DFT results

* nickel manganese oxide NiMn5O12 (C2/m, no. 12): r2SCAN+U+rVV10 modulus of rigidity 53.2 GPa, modulus of elasticity in tension 131 GPa, transverse contraction ratio 0.23, crystallographic density Dx 4.70 g/cm³, K 44.6 GPa, universal anisotropy 13
* AgCuCdSnSe4 (I-4, no. 82): r2SCAN+rVV10 modulus of rigidity 16.1 GPa, modulus of elasticity in tension 44.1 GPa, transverse contraction ratio 0.37, crystallographic density Dx 5.78 g/cm³, K 57.7 GPa, universal anisotropy 0.97
* titanium vanadium carbide TiVC2 (P4/mmm, no. 123): r²SCAN modulus of rigidity 214 GPa, modulus of elasticity in tension 516 GPa
* lanthanum copper oxide La3CuO6 (P2/m, no. 10): r2SCAN+U modulus of rigidity 53 GPa, modulus of elasticity in tension 141 GPa
* Na4CdFe2SnO8 (C2/m, no. 12): r²SCAN modulus of rigidity 63 GPa, modulus of elasticity in tension 159 GPa
* Ca4Co2NiC5 (C2/m): r²SCAN modulus of rigidity 36.2 GPa, modulus of elasticity in tension 95.3 GPa, transverse contraction ratio 0.32, crystallographic density Dx 3.55 g/cm³, K 85.3 GPa, universal anisotropy 2.8
* TiPd2Ag intermetallic (P4/mmm, no. 123): r²SCAN modulus of rigidity 40.0 GPa, modulus of elasticity in tension 111 GPa, transverse contraction ratio 0.38, crystallographic density Dx 9.75 g/cm³, K 158 GPa, universal anisotropy 6.3
* magnesium vanadium oxide MgVO3 (P-1, no. 2): r2SCAN+U modulus of rigidity 90 GPa
* VPd3Au2 (Cmmm): r²SCAN modulus of rigidity 54.3 GPa, modulus of elasticity in tension 147 GPa, transverse contraction ratio 0.35, crystallographic density Dx 13.6 g/cm³, K 168 GPa, universal anisotropy 0.66
* YAgTe2 (P-421m): r²SCAN modulus of rigidity 22 GPa, modulus of elasticity in tension 57 GPa
* K3(CO3)F (R-3c, no. 167): r²SCAN modulus of rigidity 15.8 GPa, modulus of elasticity in tension 41.1 GPa, transverse contraction ratio 0.30, crystallographic density Dx 2.55 g/cm³, K 34.4 GPa, universal anisotropy 0.21
* berthierite (FeSb2S4): r²SCAN modulus of rigidity 21.6 GPa, modulus of elasticity in tension 53.2 GPa, transverse contraction ratio 0.23, crystallographic density Dx 4.54 g/cm³, K 29.5 GPa, universal anisotropy 0.85 [experiment: density = 4.6 g/cm³ (berthierite), bulk modulus = 37.2 GPa (single crystal, 295 K, single-crystal X-ray diffraction to 8 GPa)]
* cobalt nickel boride CoNiB (Fmmm, no. 69): r²SCAN modulus of rigidity 124 GPa, modulus of elasticity in tension 323 GPa, transverse contraction ratio 0.30, crystallographic density Dx 8.28 g/cm³, K 263 GPa, universal anisotropy 0.07
* NaTiSi2O6 (P-1): r2SCAN+U modulus of rigidity 60.6 GPa, modulus of elasticity in tension 155 GPa, transverse contraction ratio 0.28, crystallographic density Dx 3.35 g/cm³, K 116 GPa, universal anisotropy 0.63 [experiment: NaTiSi2O6 (C2/c): bulk modulus = 115.9 GPa (single crystal, high-pressure single-crystal X-ray diffraction)]
* BaCaSn6 intermetallic (P-6m2, no. 187): r²SCAN modulus of rigidity 12.5 GPa, modulus of elasticity in tension 33.6 GPa, transverse contraction ratio 0.34, crystallographic density Dx 6.16 g/cm³, K 35.1 GPa, universal anisotropy 0.37
* Ag5AlS4 (I-4): r²SCAN modulus of rigidity 18 GPa, modulus of elasticity in tension 50 GPa
* strontium zinc silicide Sr2ZnSi (P2_1/m, no. 11): r²SCAN modulus of rigidity 24.6 GPa, modulus of elasticity in tension 59.8 GPa, transverse contraction ratio 0.22, crystallographic density Dx 3.78 g/cm³, K 34.3 GPa, universal anisotropy 0.46
* silver vanadium iodide AgVI3 (R-3, no. 148): r²SCAN modulus of rigidity 8 GPa, modulus of elasticity in tension 20 GPa
* indium sulfide InS (Pnnm, no. 58): r²SCAN modulus of rigidity 20 GPa, modulus of elasticity in tension 47 GPa
* Sr3Fe2B4C4AsP (Aea2, no. 41): r²SCAN modulus of rigidity 76 GPa, modulus of elasticity in tension 183 GPa
* nickel aluminum germanide Ni4AlGe3 (Cm, no. 8): r²SCAN modulus of rigidity 71.7 GPa, modulus of elasticity in tension 187 GPa, transverse contraction ratio 0.30, crystallographic density Dx 7.57 g/cm³, K 154 GPa, universal anisotropy 0.32
* strontium gallium germanide Sr3Ga4Ge2 (C2/m, no. 12): r²SCAN modulus of rigidity 42.2 GPa, modulus of elasticity in tension 99.1 GPa, transverse contraction ratio 0.17, crystallographic density Dx 5.06 g/cm³, K 49.0 GPa, universal anisotropy 0.27
* Bi2Ru2O7 pyrochlore: r²SCAN modulus of rigidity 87 GPa, modulus of elasticity in tension 225 GPa
* 1T-PtS2: r2SCAN+rVV10 modulus of rigidity 35 GPa, modulus of elasticity in tension 86 GPa